When SrMo2O4(AsO4)2 (No. 14) is calculated with r2SCAN meta-GGA, the vibrational contribution to the entropy at 50 K is 29 J/(mol K), the vibrational contribution to the entropy at 100 K is 95 J/(mol K), the vibrational contribution to the entropy at 200 K is 228 J/(mol K), the vibrational contribution to the entropy at 298 K is 338 J/(mol K), the vibrational contribution to the entropy at 600 K is 581 J/(mol K) and the vibrational contribution to the entropy at 1000 K is 784 J/(mol K).
We ran r²SCAN+rVV10 on BaCa2Sb2 (No. 164) and found that its vibrational contribution to the entropy at 50 K is 34.5 J/(mol K), its vibrational contribution to the entropy at 100 K is 89.5 J/(mol K), its vibrational contribution to the entropy at 200 K is 164.5 J/(mol K), its vibrational contribution to the entropy at 298 K is 212.0 J/(mol K), its vibrational contribution to the entropy at 600 K is 297.5 J/(mol K) and its vibrational contribution to the entropy at 1000 K is 361.0 J/(mol K).
When TaPd5Cu2 (No. 139) is calculated with r2SCAN meta-GGA, the vibrational contribution to the entropy at 50 K is 26.4 J/(mol K), the vibrational contribution to the entropy at 100 K is 96.0 J/(mol K), the vibrational contribution to the entropy at 200 K is 208.8 J/(mol K), the vibrational contribution to the entropy at 298 K is 283.2 J/(mol K), the vibrational contribution to the entropy at 600 K is 419.2 J/(mol K) and the vibrational contribution to the entropy at 1000 K is 520.8 J/(mol K).
We ran r²SCAN+rVV10 on CaYBiSe4 (No. 10) and found that its vibrational contribution to the entropy at 50 K is 37.8 J/(mol K), its vibrational contribution to the entropy at 100 K is 108.5 J/(mol K), its vibrational contribution to the entropy at 200 K is 211.4 J/(mol K), its vibrational contribution to the entropy at 298 K is 277.9 J/(mol K), its vibrational contribution to the entropy at 600 K is 397.6 J/(mol K) and its vibrational contribution to the entropy at 1000 K is 485.8 J/(mol K).
When K6MnS4 (No. 186) is calculated with r²SCAN+rVV10, the vibrational contribution to the entropy at 50 K is 47 J/(mol K), the vibrational contribution to the entropy at 100 K is 147 J/(mol K), the vibrational contribution to the entropy at 200 K is 302 J/(mol K), the vibrational contribution to the entropy at 298 K is 405 J/(mol K), the vibrational contribution to the entropy at 600 K is 592 J/(mol K) and the vibrational contribution to the entropy at 1000 K is 730 J/(mol K).
When CaBe2N2 (I4/mcm) is calculated with r2SCAN meta-GGA, the vibrational contribution to the entropy at 50 K is 2.0 J/(mol K), the vibrational contribution to the entropy at 100 K is 12.5 J/(mol K), the vibrational contribution to the entropy at 200 K is 40.5 J/(mol K), the vibrational contribution to the entropy at 298 K is 66.5 J/(mol K), the vibrational contribution to the entropy at 600 K is 131.0 J/(mol K) and the vibrational contribution to the entropy at 1000 K is 188.0 J/(mol K).
When PrZr3F15 (No. 160) is calculated with r2SCAN meta-GGA, the vibrational contribution to the entropy at 50 K is 49 J/(mol K), the vibrational contribution to the entropy at 100 K is 146 J/(mol K), the vibrational contribution to the entropy at 200 K is 336 J/(mol K), the vibrational contribution to the entropy at 298 K is 486 J/(mol K), the vibrational contribution to the entropy at 600 K is 787 J/(mol K) and the vibrational contribution to the entropy at 1000 K is 1022 J/(mol K).
When cesium chlorate (CsClO3) (No. 160) is calculated with r2SCAN meta-GGA, the vibrational contribution to the entropy at 50 K is 29.5 J/(mol K), the vibrational contribution to the entropy at 100 K is 68.5 J/(mol K), the vibrational contribution to the entropy at 200 K is 119.5 J/(mol K), the vibrational contribution to the entropy at 298 K is 155.0 J/(mol K), the vibrational contribution to the entropy at 600 K is 227.5 J/(mol K) and the vibrational contribution to the entropy at 1000 K is 287.0 J/(mol K). As measured, it has a standard entropy of 156 J/(mol K) (298.15 K).
When La2ScInO6 (P21/c) is calculated with r2SCAN meta-GGA, the vibrational contribution to the entropy at 50 K is 16 J/(mol K), the vibrational contribution to the entropy at 100 K is 60 J/(mol K), the vibrational contribution to the entropy at 200 K is 152 J/(mol K), the vibrational contribution to the entropy at 298 K is 227 J/(mol K), the vibrational contribution to the entropy at 600 K is 384 J/(mol K) and the vibrational contribution to the entropy at 1000 K is 507 J/(mol K).
We ran r²SCAN+rVV10 on Ca3SnSe4 (No. 123) and found that its vibrational contribution to the entropy at 50 K is 37.6 J/(mol K), its vibrational contribution to the entropy at 100 K is 114.4 J/(mol K), its vibrational contribution to the entropy at 200 K is 230.4 J/(mol K), its vibrational contribution to the entropy at 298 K is 304.8 J/(mol K), its vibrational contribution to the entropy at 600 K is 441.6 J/(mol K) and its vibrational contribution to the entropy at 1000 K is 543.2 J/(mol K).
When Ca3BCNCl2 (No. 62) is calculated with r2SCAN meta-GGA, the vibrational contribution to the entropy at 50 K is 12.0 J/(mol K), the vibrational contribution to the entropy at 100 K is 51.2 J/(mol K), the vibrational contribution to the entropy at 200 K is 130.4 J/(mol K), the vibrational contribution to the entropy at 298 K is 191.2 J/(mol K), the vibrational contribution to the entropy at 600 K is 312.8 J/(mol K) and the vibrational contribution to the entropy at 1000 K is 408.8 J/(mol K).
We ran r²SCAN+rVV10 on Ba2CaIn2P4 (No. 12) and found that its vibrational contribution to the entropy at 50 K is 44.1 J/(mol K), its vibrational contribution to the entropy at 100 K is 120.6 J/(mol K), its vibrational contribution to the entropy at 200 K is 241.2 J/(mol K), its vibrational contribution to the entropy at 298 K is 322.2 J/(mol K), its vibrational contribution to the entropy at 600 K is 474.3 J/(mol K) and its vibrational contribution to the entropy at 1000 K is 587.7 J/(mol K).
We ran r2SCAN meta-GGA on SnGe3 (No. 115) and found that its vibrational contribution to the entropy at 50 K is 17.6 J/(mol K), its vibrational contribution to the entropy at 100 K is 49.6 J/(mol K), its vibrational contribution to the entropy at 200 K is 102.0 J/(mol K), its vibrational contribution to the entropy at 298 K is 138.4 J/(mol K), its vibrational contribution to the entropy at 600 K is 205.6 J/(mol K) and its vibrational contribution to the entropy at 1000 K is 256.0 J/(mol K).
We ran r²SCAN+U on manganese selenate (MnSeO4) (No. 63) and found that its vibrational contribution to the entropy at 50 K is 9.6 J/(mol K), its vibrational contribution to the entropy at 100 K is 34.2 J/(mol K), its vibrational contribution to the entropy at 200 K is 84.0 J/(mol K), its vibrational contribution to the entropy at 298 K is 124.2 J/(mol K), its vibrational contribution to the entropy at 600 K is 211.8 J/(mol K) and its vibrational contribution to the entropy at 1000 K is 283.8 J/(mol K).
We ran r²SCAN+rVV10 on Cu2CdGeTe3Se (No. 8) and found that its vibrational contribution to the entropy at 50 K is 57.6 J/(mol K), its vibrational contribution to the entropy at 100 K is 138.4 J/(mol K), its vibrational contribution to the entropy at 200 K is 255.2 J/(mol K), its vibrational contribution to the entropy at 298 K is 330.4 J/(mol K), its vibrational contribution to the entropy at 600 K is 467.2 J/(mol K) and its vibrational contribution to the entropy at 1000 K is 568.8 J/(mol K).
We ran r2SCAN meta-GGA on Sr4PdO6 (R-3c) and found that its vibrational contribution to the entropy at 50 K is 18 J/(mol K), its vibrational contribution to the entropy at 100 K is 69 J/(mol K), its vibrational contribution to the entropy at 200 K is 175 J/(mol K), its vibrational contribution to the entropy at 298 K is 261 J/(mol K), its vibrational contribution to the entropy at 600 K is 434 J/(mol K) and its vibrational contribution to the entropy at 1000 K is 571 J/(mol K).
When CoCN2 (P63/mmc) is calculated with r2SCAN meta-GGA, the vibrational contribution to the entropy at 50 K is 2.8 J/(mol K), the vibrational contribution to the entropy at 100 K is 14.4 J/(mol K), the vibrational contribution to the entropy at 200 K is 42.8 J/(mol K), the vibrational contribution to the entropy at 298 K is 67.2 J/(mol K), the vibrational contribution to the entropy at 600 K is 120.0 J/(mol K) and the vibrational contribution to the entropy at 1000 K is 164.8 J/(mol K).
When Sr3CaTe4 (No. 65) is calculated with r²SCAN+rVV10, the vibrational contribution to the entropy at 50 K is 57.6 J/(mol K), the vibrational contribution to the entropy at 100 K is 152.0 J/(mol K), the vibrational contribution to the entropy at 200 K is 276.0 J/(mol K), the vibrational contribution to the entropy at 298 K is 352.8 J/(mol K), the vibrational contribution to the entropy at 600 K is 490.4 J/(mol K) and the vibrational contribution to the entropy at 1000 K is 592.0 J/(mol K).
We ran r2SCAN meta-GGA on SrGaGeH (No. 156) and found that its vibrational contribution to the entropy at 50 K is 13.6 J/(mol K), its vibrational contribution to the entropy at 100 K is 41.6 J/(mol K), its vibrational contribution to the entropy at 200 K is 84.4 J/(mol K), its vibrational contribution to the entropy at 298 K is 113.6 J/(mol K), its vibrational contribution to the entropy at 600 K is 172.0 J/(mol K) and its vibrational contribution to the entropy at 1000 K is 219.6 J/(mol K).
We ran r2SCAN meta-GGA on Ag3Sb (No. 59) and found that its vibrational contribution to the entropy at 50 K is 42.4 J/(mol K), its vibrational contribution to the entropy at 100 K is 96.0 J/(mol K), its vibrational contribution to the entropy at 200 K is 160.8 J/(mol K), its vibrational contribution to the entropy at 298 K is 199.6 J/(mol K), its vibrational contribution to the entropy at 600 K is 268.8 J/(mol K) and its vibrational contribution to the entropy at 1000 K is 319.6 J/(mol K). In experiments on it, the standard entropy is 195.9 J/(mol K) (extrapolated from 350–500 K, at 298 K, by a solid-state galvanic cell).
When PtTiO4 (I41md) is calculated with r2SCAN meta-GGA, the vibrational contribution to the entropy at 50 K is 4.8 J/(mol K), the vibrational contribution to the entropy at 100 K is 21.0 J/(mol K), the vibrational contribution to the entropy at 200 K is 62.4 J/(mol K), the vibrational contribution to the entropy at 298 K is 100.8 J/(mol K), the vibrational contribution to the entropy at 600 K is 187.8 J/(mol K) and the vibrational contribution to the entropy at 1000 K is 259.8 J/(mol K).
When CoTeSe2 (No. 11) is calculated with r²SCAN+rVV10, the vibrational contribution to the entropy at 50 K is 24.8 J/(mol K), the vibrational contribution to the entropy at 100 K is 60.0 J/(mol K), the vibrational contribution to the entropy at 200 K is 115.2 J/(mol K), the vibrational contribution to the entropy at 298 K is 152.0 J/(mol K), the vibrational contribution to the entropy at 600 K is 220.0 J/(mol K) and the vibrational contribution to the entropy at 1000 K is 270.4 J/(mol K).
When CuFeCr4Se8 (F-43m) is calculated with r2SCAN meta-GGA, the vibrational contribution to the entropy at 50 K is 39 J/(mol K), the vibrational contribution to the entropy at 100 K is 141 J/(mol K), the vibrational contribution to the entropy at 200 K is 323 J/(mol K), the vibrational contribution to the entropy at 298 K is 449 J/(mol K), the vibrational contribution to the entropy at 600 K is 685 J/(mol K) and the vibrational contribution to the entropy at 1000 K is 861 J/(mol K).
We ran r²SCAN+rVV10 on VP2S6 (No. 1) and found that its vibrational contribution to the entropy at 50 K is 18.0 J/(mol K), its vibrational contribution to the entropy at 100 K is 62.1 J/(mol K), its vibrational contribution to the entropy at 200 K is 152.1 J/(mol K), its vibrational contribution to the entropy at 298 K is 222.3 J/(mol K), its vibrational contribution to the entropy at 600 K is 364.5 J/(mol K) and its vibrational contribution to the entropy at 1000 K is 476.1 J/(mol K).
When Na2LiGaAs2 (No. 64) is calculated with r2SCAN meta-GGA, the vibrational contribution to the entropy at 50 K is 18.6 J/(mol K), the vibrational contribution to the entropy at 100 K is 65.4 J/(mol K), the vibrational contribution to the entropy at 200 K is 143.4 J/(mol K), the vibrational contribution to the entropy at 298 K is 196.8 J/(mol K), the vibrational contribution to the entropy at 600 K is 297.6 J/(mol K) and the vibrational contribution to the entropy at 1000 K is 373.2 J/(mol K).
We ran r2SCAN meta-GGA on YIn3S6 (No. 11) and found that its vibrational contribution to the entropy at 50 K is 35 J/(mol K), its vibrational contribution to the entropy at 100 K is 106 J/(mol K), its vibrational contribution to the entropy at 200 K is 230 J/(mol K), its vibrational contribution to the entropy at 298 K is 319 J/(mol K), its vibrational contribution to the entropy at 600 K is 486 J/(mol K) and its vibrational contribution to the entropy at 1000 K is 611 J/(mol K).
When Ca2AlCrO5 (No. 46) is calculated with r²SCAN+U, the vibrational contribution to the entropy at 50 K is 5.4 J/(mol K), the vibrational contribution to the entropy at 100 K is 28.8 J/(mol K), the vibrational contribution to the entropy at 200 K is 94.5 J/(mol K), the vibrational contribution to the entropy at 298 K is 153.9 J/(mol K), the vibrational contribution to the entropy at 600 K is 287.1 J/(mol K) and the vibrational contribution to the entropy at 1000 K is 395.1 J/(mol K).
When CsY(SeO3)Cl2 (No. 14) is calculated with r²SCAN+rVV10, the vibrational contribution to the entropy at 50 K is 45.6 J/(mol K), the vibrational contribution to the entropy at 100 K is 105.6 J/(mol K), the vibrational contribution to the entropy at 200 K is 196.0 J/(mol K), the vibrational contribution to the entropy at 298 K is 259.2 J/(mol K), the vibrational contribution to the entropy at 600 K is 385.6 J/(mol K) and the vibrational contribution to the entropy at 1000 K is 484.0 J/(mol K).
We ran r2SCAN meta-GGA on Hf5Ga2C3 (No. 166) and found that its vibrational contribution to the entropy at 50 K is 26 J/(mol K), its vibrational contribution to the entropy at 100 K is 91 J/(mol K), its vibrational contribution to the entropy at 200 K is 197 J/(mol K), its vibrational contribution to the entropy at 298 K is 274 J/(mol K), its vibrational contribution to the entropy at 600 K is 431 J/(mol K) and its vibrational contribution to the entropy at 1000 K is 554 J/(mol K).
We ran r2SCAN meta-GGA on SrCa2WN4 (No. 61) and found that its vibrational contribution to the entropy at 50 K is 15.2 J/(mol K), its vibrational contribution to the entropy at 100 K is 52.8 J/(mol K), its vibrational contribution to the entropy at 200 K is 127.2 J/(mol K), its vibrational contribution to the entropy at 298 K is 185.6 J/(mol K), its vibrational contribution to the entropy at 600 K is 306.4 J/(mol K) and its vibrational contribution to the entropy at 1000 K is 404.0 J/(mol K).
When CaIn (No. 139) is calculated with r2SCAN meta-GGA, the vibrational contribution to the entropy at 50 K is 13.0 J/(mol K), the vibrational contribution to the entropy at 100 K is 35.0 J/(mol K), the vibrational contribution to the entropy at 200 K is 65.2 J/(mol K), the vibrational contribution to the entropy at 298 K is 84.2 J/(mol K), the vibrational contribution to the entropy at 600 K is 118.6 J/(mol K) and the vibrational contribution to the entropy at 1000 K is 143.8 J/(mol K).
We ran r²SCAN+U+rVV10 on Co(SO4)2 (No. 12) and found that its vibrational contribution to the entropy at 50 K is 18 J/(mol K), its vibrational contribution to the entropy at 100 K is 50 J/(mol K), its vibrational contribution to the entropy at 200 K is 116 J/(mol K), its vibrational contribution to the entropy at 298 K is 176 J/(mol K), its vibrational contribution to the entropy at 600 K is 320 J/(mol K) and its vibrational contribution to the entropy at 1000 K is 446 J/(mol K).